Calculated properties

Compound  Symmetry  System  Method  Remark  Result  experiment
IrRhCdGa  F-43m, No. 216  -  DFT-r2SCAN  -  formation energy -0.25 eV/atom  -
BaCu6P2  P4/mmm, No. 123  -  DFT-r2SCAN  -  absorption of a small sphere in water (400 to 700 nm) 20 μm²/μm³; absorption of a small sphere in water (700 to 1350 nm) 9.3 μm²/μm³  -
Sc2CI2  P-3m1  -  r2SCAN+D4  -  density 5.06 g/cm³; energy above competing phases 32 meV/atom  -
KRh2VO6  Cmc2_1, No. 36  -  r2SCAN+U  -  volume 14.7 Å³/atom  -
Mn2VSe4  C2/m, No. 12  -  DFT-r2SCAN  -  bulk modulus 68 GPa  -
Pnma SrV2O6(001) on P63/mmc InSe(0001)  -  -  r2SCAN+rVV10 with HSE06 band edges  -  valence offset (film less substrate) -2.45 eV; conduction offset (film less substrate) 0.63 eV  -
CaAgBi  P6_3/mmc, No. 194  -  r2SCAN+rVV10  -  formation energy -0.61 eV/atom  -
Cs3TaS2Se2  Fmm2, No. 42  (001) biaxial strain, ε = -2%  DFT-PBEsol  -  lowest optical phonon at the zone centre (negative if imaginary) 31.77 cm⁻¹  -
Ca2LaMg9  R-3m, No. 166  -  DFT-r2SCAN  -  absorption of a small sphere in water (400 to 700 nm) 22 μm²/μm³; absorption of a small sphere in water (700 to 1350 nm) 3.6 μm²/μm³  -
SrHfSiO5  C2/c, No. 15  hole transport  r2SCAN + SOC  -  Seebeck coefficient at 300 K (doping 1e+18 per cm³) 718 μV/K; Seebeck coefficient at 300 K (doping 1e+19 per cm³) 520 μV/K; Seebeck coefficient at 300 K (doping 1e+20 per cm³) 321 μV/K; Seebeck coefficient at 300 K (doping 1e+21 per cm³) 113 μV/K  -
Ni2ZnGe  Fm-3m  -  DFT-r2SCAN  -  strongest Raman line 148 cm-1  -
La6Mg23C  Fm-3m  -  DFT-r2SCAN  -  unscreened plasma energy of free electrons 1.85 eV; lowest plasmon 10.81 eV; plasmonic quality −ε1/ε2 at 633 nm 0.83; sunlight absorbed by an opaque piece 30 %; daylight through a 10 nm film 24 %; mean interband ε2 from 800 to 2500 nm 59  -
Sc7Hf2TaN10  P2/m  (301) surface  DFT-r2SCAN  -  work function 2.11 eV  -
B35 FeGe  -  -  DFT-r2SCAN  -  net magnetic moment 0.00 μB/atom  FeGe (cubic B20, P213): saturation moment per atom 0.5 μB
CdSb4Se4  P-3m1  -  r2SCAN+D4  -  net magnetic moment 0.00 μB/atom  -
SrAg2InGa  Imm2, No. 44  point defect Ga_i⁰, supercell of 25 atoms  DFT-r2SCAN  -  density of states within about 0.4 eV of the Fermi level 0.380 states/eV per atom  -
YSc3S6  P2_1/m, No. 11  -  r2SCAN + SOC  The undoped crystal's own electrons and holes change the coefficient by 10 μV/K or more up to 10¹⁸ per cm³ at 900 K, and the second set's often at heavier doping and lower temperature too. Those values hang on the gap, and on giving electrons and holes the same relaxation time. r2SCAN usually makes a gap too narrow. HSE06 gives these bands a gap of 1.55 eV  undoped Seebeck coefficient with scattering by density of states (600 K) 233 μV/K; undoped Seebeck coefficient with scattering by density of states (900 K) 125 μV/K  -
HfZr3O  P-1, No. 2  -  DFT-r2SCAN  -  bulk modulus 131 GPa  -
RbPO2F2  Pnma, No. 62  hole transport  r2SCAN + SOC  The holes are so heavy that they may hop rather than move in bands, which the calculation assumes  Seebeck coefficient at 300 K (doping 1e+18 per cm³) 777 μV/K; Seebeck coefficient at 300 K (doping 1e+19 per cm³) 578 μV/K; Seebeck coefficient at 300 K (doping 1e+20 per cm³) 380 μV/K; Seebeck coefficient at 300 K (doping 1e+21 per cm³) 178 μV/K  -
SrPb2PtO6  P2_1/c, No. 14  -  DFT-r2SCAN  -  interband ε2 (3 eV) 4.2; interband ε2 (5 eV) 5.7  -
Ti3WPd2  Cmmm, No. 65  -  DFT-r2SCAN  -  lowest optical phonon at the zone centre (negative if imaginary) 96.31 cm⁻¹  -
Nb4LiAlC2  P-6m2, No. 187  -  TPSS  -  density of states within about 0.2 eV of the Fermi level 0.541 states/eV per atom  -
Y3BiO7  Cmcm, No. 63  mobile electrons  HSE06 + SOC  -  highest power factor over relaxation time (300 K) 3.2 ×10¹⁰ W/(m K² s); highest power factor over relaxation time (600 K) 8.4 ×10¹⁰ W/(m K² s); highest power factor over relaxation time (900 K) 14 ×10¹⁰ W/(m K² s)  -
SrInGaF6  P312, No. 149  -  r2SCAN + SOC  -  valence spin splitting 1 meV; conduction spin splitting 0.00 meV  -
Sr(ClO4)2·4H2O  P-1, No. 2  hole transport  r2SCAN + SOC  The holes are so heavy that they may hop rather than move in bands, which the calculation assumes  highest power factor over relaxation time (300 K) 2.9 ×10¹⁰ W/(m K² s); highest power factor over relaxation time (600 K) 3.3 ×10¹⁰ W/(m K² s); highest power factor over relaxation time (900 K) 3.2 ×10¹⁰ W/(m K² s)  -
Li4BeBr6  Cc, No. 9  -  r2SCAN+rVV10  -  volume 24.1 Å³/atom  -
RbKAgP  P2_1/m, No. 11  -  DFT-HSE06  -  formation energy -0.36 eV/atom  -
In3Al2P3As2  Imm2, No. 44  (001) in-plane biaxial strain of +2%, no out-of-plane cell relaxation  DFT-PBEsol  -  energy relative to the unstrained cell 8.991 meV/atom; mean in-plane stress, positive in tension 2.841 GPa  -
Sn2Ge2Se3Te  Pm, No. 6  [010] axis strained uniaxially by +4.5%  r2SCAN+rVV10  -  lowest optical phonon at the zone centre (negative if imaginary) 26.69 cm⁻¹  -
Ba2Sb  I4/mmm, No. 139  -  DFT-HSE06  doubtful  density of states within about 0.2 eV of the Fermi level 0.387 states/eV per atom  -
CsVF6  R-3m, No. 166  -  DFT-r2SCAN  -  field gradient Vzz (Cs) 5.14 ×10²¹ V/m²; field gradient's asymmetry (Cs) 0.00; quadrupole coupling size (Cs) 0.426 MHz; highest NQR line (Cs) 0.091 MHz; field gradient Vzz (V) -0.056 ×10²¹ V/m²; field gradient's asymmetry (V) 0.00  -
GaSiPS  P3m1, No. 156  -  r2SCAN and r2SCAN+rVV10  -  largest Pockels coefficient 0.84 pm/V; largest n3r 15.7 pm/V; largest n3r over the permittivity along the field 1.87 pm/V  -